{"formula": "Cu2Al", "sg": "I4/mmm", "case": "on the lattice of Ni2Al", "xc": "SOGGA11", "electronic DOS in a window of about ±0.2 eV centered on the Fermi energy [states/eV per atom]": 0.241, "⟨v_F⟩ [10⁵ m/s]": 11.06, "elastic stiffness constant C11 [GPa]": 215.3, "elastic stiffness constant C12 [GPa]": 154.9, "elastic stiffness constant C13 [GPa]": 174.9, "elastic stiffness constant C33 [GPa]": 157.4}
{"formula": "yellow-phase RbSnI3", "sg": "Pnma", "xc": "r²SCAN and r²SCAN+rVV10", "ion-clamped dielectric constant": 4.99, "ε_ionic": 14.5, "real part of the refractive index": 2.23, "birefringence": 0.202, "sub-bandgap reflectance": 0.145, "electronic polarisability [Å³ per formula unit]": 28.1}
{"formula": "MgTa2O6", "sg": "Amm2", "xc": "DFT (PBEsol)", "remark": "doubtful", "electron band mass [m0]": 1.44}
{"formula": "double perovskite Cs2TlAgCl6", "xc": "r²SCAN+rVV10", "E_f [eV per atom]": -1.55}
{"formula": "MoNiB", "sg": "Pnma", "xc": "r2SCAN meta-GGA", "elastic stiffness constant C11 [GPa]": 478, "elastic stiffness constant C12 [GPa]": 251, "elastic stiffness constant C13 [GPa]": 189, "elastic stiffness constant C22 [GPa]": 469, "elastic stiffness constant C23 [GPa]": 221, "elastic stiffness constant C33 [GPa]": 522}
{"formula": "AcRhF7", "sg": "P2_1, #4", "xc": "r²SCAN shifted to the HSE06 gap", "computed excess of the optical onset over the energy gap [eV]": 0.18, "optical absorption edge at 10 μm⁻¹ (direct transitions only) [eV]": 3.47, "coefficient of direct absorption for 589 nm light [per μm]": 0.00, "maximum theoretical PV efficiency for a 0.5-micrometer-thick absorber (direct absorption only) [%]": 5.2}
{"formula": "PtTiS4", "sg": "P2/m, #10", "xc": "r²SCAN+rVV10 shifted to the HSE06 gap", "computed excess of the optical onset over the energy gap [eV]": 0.15, "optical absorption edge at 10 μm⁻¹ (direct transitions only) [eV]": 1.46, "coefficient of direct absorption for 589 nm light [per μm]": 26, "maximum theoretical PV efficiency for a 0.5-micrometer-thick absorber (direct absorption only) [%]": 28.9}
{"formula": "cubic NaF (100) with a SiC (110) [F-43m] overlayer", "xc": "r²SCAN+rVV10", "W_sep [J/m2]": 0.695, "shortest nearest-neighbor distance across the interface [angstrom]": 1.70, "interface dipole Δ [eV]": 2.32}
{"formula": "gallium metaphosphate", "sg": "P2_1/c, #14", "case": "(011) slab, terminated by a half layer of Ga2O6 over P", "xc": "r2SCAN meta-GGA", "computed surface gap [eV]": 1.49}
{"formula": "AcZn2AlSi", "sg": "Imm2, #44", "xc": "r2SCAN meta-GGA", "real part ε_1 of the complex permittivity for 633 nm light": 4.1, "ε_2 at 633 nm": 23}
{"formula": "Sr3SnS4", "sg": "Pmm2", "xc": "r²SCAN and r²SCAN+rVV10", "frequency of the highest polar LO mode [cm⁻¹]": 286}
{"formula": "TaNbPt2", "sg": "C2/m", "case": "+2.4% biaxial strain in the (001) plane", "xc": "vdW-DF2", "cell volume per atom [Å3/atom]": 18.2}
{"formula": "amorphous Si0.37Ta0.33Hf0.3O2.17", "xc": "r²SCAN with HSE06's shift", "remark": "a learned potential made the glass", "computed Tauc-plot optical bandgap [eV]": 5.140, "refractive index at 633 nm": 1.851}
{"formula": "Sr2NbWN5", "sg": "Cmc2_1, #36", "xc": "r2SCAN meta-GGA", "electron effective mass along a [m0]": 1.1, "effective electron mass in the c direction [m0]": 2.2, "electron effective mass along b [m0]": 3.8}
{"formula": "L12 Mn3Sb", "sg": "Pm-3m, #221", "xc": "r2SCAN meta-GGA", "largest atomic magnetic moment [μB]": 4.01, "volume magnetization μ_0M [T]": 0.57, "abs(P(E_F)) [%]": 49, "ferromagnetic stabilization energy relative to the lowest competing magnetic order [meV per magnetic atom]": -119}
{"formula": "Hg3Cd4Te6I2", "sg": "Cm, #8", "xc": "r²SCAN+rVV10", "ρ [g/cc]": 6.43, "E_coh [eV per atom]": 2.07}
{"formula": "C4H4N2O10V4Zn", "sg": "Cmcm, #63", "xc": "HSE06 hybrid DFT", "maximum absolute local magnetic moment on V (atomic-sphere integration) [μB]": 0.44, "maximum absolute local magnetic moment on O (atomic-sphere integration) [μB]": 0.20}
{"formula": "BaInGaF6", "sg": "P3m1, #156", "case": "V_F, site 3d at 0.51 0.49 0.9", "xc": "DD-RSH-CAM", "(-/+) charge transition level above the VBM [eV]": 3.56, "(-/+) charge transition level below the CBM [eV]": 2.79}
{"formula": "Ti3PdAl4", "sg": "P4/mmm, #123", "xc": "r2SCAN meta-GGA", "Ti 3d orbital occupancy per atom": 3.0, "mean energy of the filled titanium 3d states measured from the Fermi level [eV]": -1.39, "Pd 4d orbital occupancy per atom": 9.4, "mean energy of the filled palladium 4d states measured from the Fermi level [eV]": -4.16, "Al 3p orbital occupancy per atom": 2.4, "mean energy of the filled aluminum 3p states measured from the Fermi level [eV]": -3.27}
{"formula": "a-Y0.9La0.1O1.5/Si3Ge heterojunction", "xc": "r²SCAN with hybrid band edges", "remark": "a learned potential made the glass; this method failed its lab check", "electron injection barrier [eV]": 1.807, "hole injection barrier [eV]": 2.84}
{"formula": "SrPS4", "sg": "P-1, #2", "xc": "r²SCAN+rVV10", "compression modulus [GPa]": 27}
{"formula": "amorphous Sn0.54Ge0.3Ga0.16O1.92", "xc": "r2SCAN meta-GGA", "remark": "a learned potential made the glass", "total dielectric constant (electronic + ionic)": 12.979}
{"formula": "RbSrNpCl6", "sg": "P-31c", "xc": "r²SCAN+U", "occupied Cl 3p band center relative to the valence band maximum [eV]": -2.99}
{"formula": "stannous selenide", "sg": "P6_3mc, #186", "lab value": "SnSe (Fm-3m): volume 27.27 Å³/atom (diffraction)", "xc": "rVV10", "cell volume per atom [Å3/atom]": 30.3}